| Formula | Symmetry | System | Theory | Result | measured |
|---|---|---|---|---|---|
| hexagonal diamond Si | P63/mmc | +3% biaxial strain in the (0001) plane | r²SCAN | lattice constant a 3.945 Å; lattice constant c 6.284 Å; density 2.203 g/cm³; mean distance to the nearest neighbour 2.377 Å; shortest distance from Si to its first shell of neighbours 2.377 Å; longest distance from Si to its first shell of neighbours 2.402 Å | unstrained Si (α): density 2.33 g/cm³ (298 K); unstrained Si (δ, hP4, P63/mmc): a = 3.8, c = 6.28 Å (metastable, decompressed from β-Si) |
| AlGaO3 | R-3, no. 148 | - | HSEsol | calculated band gap 5.90 eV | AlGaO3 (alloy, R-3c): band gap 6.45 eV (film, XPS energy-loss onset) |
| SnPbFe3 | R-3m, no. 166 | [0001], [1-100] shear strain component = +3.6% | SevenNet-l3i5 (machine-learned potential) | energy relative to the unstrained cell 1.613 meV/atom; shear stress 0.844 GPa | - |
| PdOsP6 | C2/m, no. 12 | - | r²SCAN | volume 16.6 Å³/atom | - |
| NbOBr2 | C2 | - | r2SCAN+rVV10 | barrier to sliding 4.62 meV/Å² | - |
| PdHgK2F6 | P21/c, no. 14 | transition: Néel | r2SCAN fit to orders | Curie-Weiss temperature by the fit to orders -155 K; magnon bandwidth by the fit to orders 30 meV; magnon speed by the fit to orders 19.7 km/s | - |
| CsCl3 | R-3m | - | r²SCAN | calculated least direct gap 2.93 eV | - |
| TaMoS4 | R3m | - | r2SCAN+rVV10 | largest atomic moment 0.27 μB; magnetisation 0.06 T; size of the spin polarisation at Fermi level 43 %; lead of parallel spins over the best other order 0.0 meV per magnetic atom | - |
| NbTi2CN2 | I4mm, no. 107 | - | PET-OMat-S (machine-learned potential) | lowest optical phonon at the zone centre (negative if imaginary) 172.6 cm⁻¹ | - |
| InSbSeTe2 | R3m, no. 160 | ultrathin sheet, 1L | PET-OMAD-S+D3(BJ) (machine-learned potential) | cleavage energy 0.75 J/m2 | - |
| SnCdF6 | R-3, no. 148 | - | r²SCAN | energy of formation -2.65 eV/atom | - |
| HfMoO4(SeO3) | P1 | - | an optimally tuned hybrid with spin-orbit coupling | calculated band gap 6.12 eV | - |
| AlGeSe | R-3m, no. 166 | - | r2SCAN+D4 | calculated least direct gap 1.20 eV | - |
| Tl3BrCl2 | P-3m1 | - | r²SCAN | net moment 0.00 μB/atom | - |
| GaSb | - | biaxially strained by +2% in the (110) plane | PBE | calculated band gap 0.00 eV | unstrained GaSb (zincblende, F-43m): band gap 0.73 eV (300 K) |
| GaInN2 | R-3m, no. 166 | - | r2SCAN+rVV10 | bulk modulus 212 GPa | - |